Calculations on orthorhombic Sr3TeO4Br2 (Amm2) with r2SCAN, harmonic, at constant volume yield a Cv (r2SCAN, harmonic, T = 298 K) of 216 J/(mol K).
With DFT (r2SCAN), we obtain for cubic NiCu (Fd-3m) an E_hull of 109 meV per atom, an atomisation energy per atom of 4.17 eV per atom, a total density of states (TDOS) at EF of 1.02 per eV per atom, an unenhanced Sommerfeld coefficient γ of 4.82 mJ/(mol K²) and a density ρ of 9.26 g/cm³.
With r2SCAN+rVV10, we obtain for amorphous Al2O3-doped TiO2 (21.2 mol% Al2O3) (remark: a learned potential made the glass) a vibrational entropy S_vib at room temperature of 1.88 k_B per atom and a zero-point energy of 80.3 meV per atom.
Calculations on orthorhombic Ti4NiSi4 (Pnma) with DFT (r2SCAN) yield an E_hull of 27 meV per atom, an atomisation energy per atom of 5.47 eV per atom, a total density of states (TDOS) at EF of 0.56 per eV per atom, an unenhanced Sommerfeld coefficient γ of 11.97 mJ/(mol K²) and a density ρ of 4.79 g/cm³.
Calculations on orthorhombic Ca3Al11 (Immm) with DFT (r2SCAN) yield an E_hull of 14 meV per atom, an atomisation energy per atom of 3.49 eV per atom, a total density of states (TDOS) at EF of 0.35 per eV per atom, an unenhanced Sommerfeld coefficient γ of 11.6 mJ/(mol K²) and a density ρ of 2.45 g/cm³.
Calculations on orthorhombic Ta2MoSi6 (C222) with PBEsol+DMFT yield a γ of 5.958 mJ/(mol K²).
With PBEsol+DMFT, we obtain for orthorhombic CaMo2O4 (Cmcm) a γ of 4.816 mJ/(mol K²).
With DFT (r2SCAN), we obtain for CuScSeS (C2/m) an isochoric molar heat capacity at 50 K of 26.0 J/(mol K), an isochoric molar heat capacity at 100 K of 59.2 J/(mol K), an isochoric molar heat capacity at 200 K of 85.2 J/(mol K), an isochoric molar heat capacity at 298 K of 92.8 J/(mol K), an isochoric molar heat capacity at 600 K of 98.0 J/(mol K) and an isochoric molar heat capacity at 1000 K of 99.2 J/(mol K).
Calculations on monoclinic RhV2Te6 (C2/m) with r2SCAN+rVV10 yield an E_hull of 107 meV per atom, an atomisation energy per atom of 3.83 eV per atom, a total density of states (TDOS) at EF of 0.24 per eV per atom, an unenhanced Sommerfeld coefficient γ of 5.22 mJ/(mol K²), a density ρ of 7.01 g/cm³ and an E_form (SOC) of -0.414 eV per atom.
With DFT (r2SCAN), we obtain for orthorhombic Y2NiGa3 (Pmm2) an E_hull of 34 meV per atom, an atomisation energy per atom of 4.27 eV per atom, a total density of states (TDOS) at EF of 0.50 per eV per atom, an unenhanced Sommerfeld coefficient γ of 7.02 mJ/(mol K²) and a density ρ of 6.34 g/cm³.
With DFT (r2SCAN), we obtain for RbC3O3 (C2/m) a vibrational entropy at 50 K of 0.45 k_B per atom, a vibrational entropy at 100 K of 1.03 k_B per atom, a vibrational entropy at 200 K of 1.90 k_B per atom, a vibrational entropy at 298 K of 2.55 k_B per atom, a vibrational entropy at 600 K of 4.02 k_B per atom and a vibrational entropy at 1000 K of 5.34 k_B per atom.
Calculations on orthorhombic Ag2Te (Pmmn) with DFT (r2SCAN) yield an E_hull of 15 meV per atom, an atomisation energy per atom of 2.76 eV per atom, a total density of states (TDOS) at EF of 0.006 per eV per atom, an unenhanced Sommerfeld coefficient γ of 0.045 mJ/(mol K²), a density ρ of 7.78 g/cm³ and an E_form (SOC) of -0.081 eV per atom. In experiments on Ag2Te (P21/c), the cohesive energy is 2.82 eV per atom (heats of formation) and the formation enthalpy is -37.3 kJ/mol. In experiments on Ag2Te (hessite, monoclinic, P21/c), the density is 8.4 g/cm³ (specific gravity of mineral).